According to r2SCAN meta-GGA, Hf2Al3Ge3 [P-4m2] has a formation energy of -0.33 eV per atom.
At the r2SCAN meta-GGA level, CdPd [Pnma] shows a density of states within about 0.2 eV of the Fermi level of 0.385 states/eV per atom.
According to r2SCAN meta-GGA, Ag5SbS6 [C2/m] has a unscreened plasma energy of free electrons of 2.14 eV, a least unscreened plasma energy over polarisations of 1.87 eV, a lowest plasmon of 17.14 eV, a sunlight absorbed by an opaque piece of 58 %, a daylight through a 10 nm film of 66 % and a width of hyperbolic range of 0.00 eV.
At the r2SCAN meta-GGA level, Ga3La2Pd4Sb [P-4m2] shows a nearest neighbours (Pd–Ga) of 2.49 Å, a nearest neighbours (Pd–Sb) of 2.64 Å and a nearest neighbours (La–Pd) of 3.33 Å.
At the PET-OMat-S (machine-learned potential) level, C2MgSSc4 [P-6m2] shows a volume of 17.6 Å³ per atom.
According to HSE06 hybrid DFT, the O self-interstitial (O_i) in CN2OSr2 [R-3m] (remark: further charges may be stable) has a transition level above valence band (0/-2) of 2.51 eV and a transition level below conduction band (0/-2) of 2.41 eV.
According to r2SCAN meta-GGA, AgPt8 [I4/mmm] has a shear modulus of 70.5 GPa, a Young's modulus of 193 GPa, a Poisson ratio of 0.37, a density of 19.9 g/cm³, a hydrostatic bulk modulus of 250 GPa and a universal anisotropy index of 0.34.
At the MVS level, Ni3VZr2 [R-3m] shows a density of states within about 0.2 eV of the Fermi level of 1.229 states/eV per atom.
At the MACE-MPA-0 (machine-learned potential) level, La3Ni4Y [Cm] shows a volume of 22.2 Å³ per atom.
At the r²SCAN+U level, BaH2O14Se4V2 [P2_1/c] shows a hole mass (at 9° from a) of 4.3 m_e, a hole mass (at 9° from the normal to the ab plane) of 11 m_e and a hole mass (along b) of 42 m_e.
At the r2SCAN meta-GGA level, KGd(SO4)2·H2O [P21/c] shows a quadrupole coupling size (Gd) of 168 MHz and a highest NQR line (Gd) of 92.2 MHz.
According to r²SCAN with HSE06 band edges, a C-on-O substitution (CO) in xenotime O4PY (in the growth that favours it most) (remark: further charges may be stable) has a formation energy with Fermi level at valence band top (charge +1) of 2.66 eV, a formation energy with Fermi level at valence band top (charge 0) of 4.34 eV, a formation energy with Fermi level at valence band top (charge -1) of 8.48 eV and a formation energy with Fermi level at valence band top (charge -2) of 13.72 eV.
At the HSE06+D3 level, a sheet of Hf3ZrTiSe10 [Cm] (2 layers) shows a cleavage energy of 0.26 J/m².
At the r²SCAN+rVV10 level, a film of Zr5Si3(10-10) on Pt2Si(112) shows a work of separation of 3.89 J/m², a shortest distance across of 2.39 Å and a contact potential of -1.78 eV.
According to r²SCAN+rVV10, C11H13NO3S [P-1] has a field gradient Vzz (N) of -10.7 ×10²¹ V/m², a field gradient's asymmetry (N) of 0.16, a quadrupole coupling size (N) of 5.29 MHz, a highest NQR line (N) of 4.17 MHz, a field gradient Vzz (S) of 4.66 ×10²¹ V/m² and a field gradient's asymmetry (S) of 0.20.
At the r2SCAN meta-GGA level, Cu 2p core electrons in A-site-ordered perovskite Cu3O12Sn4Sr (reference: copper, in space group 225) (remark: Divalent Cu's line probably comes out about 1.5 eV too low, so even the shift's sign may be wrong) shows an initial state part of the shift of -0.74 eV.
According to r2SCAN meta-GGA, CaAg5 [F-43m] has a volume of 19.9 Å³ per atom.
At the r2SCAN meta-GGA level, Ni9Sc2Sn [P4/mmm] shows a field gradient Vzz (Sc) of 0.38 ×10²¹ V/m², a field gradient's asymmetry (Sc) of 0.00, a quadrupole coupling size (Sc) of 2.00 MHz, a highest NQR line (Sc) of 0.430 MHz, a field gradient Vzz (Sn) of 0.45 ×10²¹ V/m² and a field gradient's asymmetry (Sn) of 0.00.
At the HSE06+D3(BJ) level, SSeTe2Zr2 [P3m1] (at 0.5 GPa) shows a calculated band gap of 0.00 eV.
At the HSE06 hybrid DFT level, Mg2MnO3 [P-3m1] shows a calculated least direct gap of 4.13 eV.
At the HSE06 hybrid DFT level, an Al-on-Hf substitution neighboring an Y-on-Hf substitution (AlHf–YHf) in o-HfO2 [Pca2_1] shows a metastable transition level above valence band (0/-1) of 1.69 eV, a metastable transition level below conduction band (0/-1) of 4.40 eV, a metastable transition level above valence band (-1/-2) of 1.26 eV and a metastable transition level below conduction band (-1/-2) of 4.82 eV.
According to r2SCAN meta-GGA, hcp Rh has an interband ε2 (3 eV) of 17 and an interband ε2 (5 eV) of 4.7.
At the r2SCAN meta-GGA level, Fe3Ir4 [I4/mmm] shows a mean Bader charge (Fe) of 0.52 e and a mean Bader charge (Ir) of -0.39 e.
At the r2SCAN meta-GGA level, F4Hf [P2_1/c] (at 600 K) shows a cubic forces at classical thermal displacements percent of harmonic of 21, a four phonon percent of heat carrying phonons scattering of 9 and a tunnelling percent of conductivity of 25.